| Element | First ionization potential (eV) |
|---|---|
| astatine | 9.32 |
| uranium | 6.19 |